tetragonal indium(101)/tetragonal silver indium sulfide (101) stack by r2SCAN+rVV10 → shortest distance across 2.64 Å, interface dipole -1.16 eV
Nb5Ta2Ti (I4/mmm) by PBEsol (remark: without LO-TO splitting) → highest zone-center phonon 214 cm-1
Pd2CaSr (P4/mmm) by r²SCAN → interband ε2 (0.5 eV) 37, interband ε2 (0.75 eV) 35, interband ε2 (1 eV) 40, interband ε2 (1.25 eV) 36, interband ε2 (1.5 eV) 23, interband ε2 (2 eV) 9.8
CN (Pnnm) by r²SCAN → bulk modulus 361 GPa [lab value: bulk modulus = 365 GPa (single crystal, single-crystal XRD on decompression)]